DFT results

Calculations on Pb4Bi4Se5Te5 [Pm, #6] (ε_biax = +0.8% in the (001) plane) with GFN1-xTB (tight binding) yield a V/N of 28.2 Å3/atom.

Calculations on Rb2CsKAg4S4 [C2/m, #12] (ε_biax = +2% in the (100) plane) with CHGNet 0.3.0 (machine-learned potential) yield a V/N of 29.3 Å3/atom.

Calculations on Cs2La2Ti3O10 [C2/c, #15] with r²SCAN+U+rVV10 yield a V/N of 14.3 Å3/atom.

Calculations on NaAg2CuF6 [P21/c] with r²SCAN+U yield a V/N of 12.8 Å3/atom.

With PET-OMat-S (machine-learned potential), we obtain for BaIrCu2 [R-3m, #166] a V/N of 22.0 Å3/atom.

Calculations on La6AsP3Se2 [C2, #5] (ε_biax = +2.4% in the (100) plane) with DFT (LDA) yield a V/N of 27.5 Å3/atom.

Calculations on Li3Ir3In2 [P-4m2] with r²SCAN+rVV10 yield a V/N of 14.8 Å3/atom.

With DFT-r2SCAN, we obtain for Ti3Cu [P4/mmm, #123] a V/N of 16.0 Å3/atom. Experiment gives it a volume of 15.53 Å³/atom (diffraction).

With Stillinger-Weber (force field), we obtain for wurtzite ZnSe [P63mc, #186] (ε_biax = -4.5% in the (10-10) plane) a V/N of 21.7 Å3/atom. As measured, unstrained ZnSe (P63mc) has a volume of 22.39 Å³/atom (diffraction).

Calculations on Hf5In2N3 [R-3m, #166] with DFT-r2SCAN yield a V/N of 15.7 Å3/atom.

With DFT-r2SCAN, we obtain for Nb2Cr3Si [R-3m, #166] a V/N of 13.7 Å3/atom.

With optPBE-vdW, we obtain for MgLaAl2 [P4/mmm, #123] a V/N of 24.1 Å3/atom.